| Compound | Space group | System | Method | Bulk modulus B_0 [GPa] | lab value |
|---|---|---|---|---|---|
| O3-NaRhO₂ | - | biaxially strained by +2% in the (112̄0) plane | PBEsol | 114 | - |
| GaBAs₂ | I4̄2d | - | SevenNet-0 (machine-learned potential) | 81 | - |
| ScAl3N4 | Pm-3m | - | PET-OMAD-S (machine-learned potential) | 249 | - |
| Y₂ZrO₄S | R3̄m | - | r2SCAN | 156 | - |
| cristobalite-type BAsO₄ | - | biaxially strained by +1% in the (001) plane | PBEsol | 50 | BAsO4 (I-4): bulk modulus 49 GPa (powder, high-pressure X-ray diffraction) |